tetragonal Ca$_2$LaRhSr (space group P4/mmm, no. 123) was studied in r2SCAN, where its formation energy relative to the convex hull equals 31 meV/atom, its atomization energy per atom equals 3.37 eV atom⁻¹, its DOS at the Fermi level equals 0.81 per eV per atom, its unrenormalized Sommerfeld coefficient γ$_0$ equals 9.50 mJ/(mol K²) and its density equals 3.67 g cm⁻³.
Within r2SCAN, harmonic, at constant volume, rhombohedral KO$_3$Ta (space group R$\bar{3}$, no. 148) is found to have a C$_v$ (r2SCAN, harmonic, T = 298 K) of 97.0 J/(mol K). As measured, KO3Ta (Pm-3m) has a heat capacity of 100 J/(mol K) (powder, 303.15 K, differential scanning calorimetry).
Within PBEsol+DMFT, CoCu5 (space group P2/m) is found to have a Sommerfeld parameter γ of 32.196 mJ/(mol K²).
tetragonal H$_2$Hf$_2$Os (space group I4/mmm, no. 139) was studied in r2SCAN, where its formation energy relative to the convex hull equals 0.0 meV/atom, its atomization energy per atom equals 5.76 eV atom⁻¹, its DOS at the Fermi level equals 0.12 per eV per atom, its unrenormalized Sommerfeld coefficient γ$_0$ equals 1.40 mJ/(mol K²), its density equals 14.97 g cm⁻³ and its energy of formation including the spin-orbit interaction equals -0.663 eV atom⁻¹.
cubic MgNi$_4$Zr (space group F$\bar{4}$3m, no. 216) was studied in PBEsol+DMFT, where its Sommerfeld parameter γ equals 8.904 mJ/(mol K²).
W4TiN5 (space group P-6m2) was studied in PBEsol+DMFT, where its Sommerfeld parameter γ equals 10.34 mJ/(mol K²).
hexagonal CGeMn$_2$ (space group P6$_3$/mmc, no. 194) was studied in r2SCAN, where its formation energy relative to the convex hull equals 69 meV/atom, its atomization energy per atom equals 4.56 eV atom⁻¹, its DOS at the Fermi level equals 0.12 per eV per atom, its unrenormalized Sommerfeld coefficient γ$_0$ equals 1.12 mJ/(mol K²) and its density equals 7.20 g cm⁻³.
orthorhombic Hf$_2$N$_4$TiVZr$_4$ (space group Imm2, no. 44) was studied in PBEsol+DMFT, where its Sommerfeld parameter γ equals 14.93 mJ/(mol K²).